MACE-MPA-0 (machine-learned potential) predicts that Ga2BAs2Sb (I-4m2) has a bulk modulus K of 64 GPa.

r²SCAN gives CoBe2B2 (Immm) a magnetic moment of 0.00 μ_B/atom.

PET-OMAD-S (machine-learned potential) gives AlB2-type yttrium diboride (#191) an atomic volume of 11.8 Å³/atom. When YB2 (P6/mmm) is measured, the volume is 11.98 Å³/atom (diffraction).

HSEsol predicts that half-Heusler NaMgP has an atomic volume of 20.7 Å³/atom.

r2SCAN+rVV10 gives Cl6 O1 Se1 W1 (#5) a ΔEf of -1.06 eV atom⁻¹.

r²SCAN gives H2 Mo2 Ru1 (#156) a bulk modulus K of 282 GPa.

GGA-PBE gives sodium heptafluoroniobate (Na2NbF7) (#5) a ρ_calc of 2.50 g/cm³, an E_hull (compound itself excluded from the hull) of 4 meV/atom and a cohesive energy of the solid of 4.78 eV atom⁻¹.

r2SCAN+rVV10 gives F6 Sr1 Yb2 (#174) an atomic volume of 13.1 Å³/atom.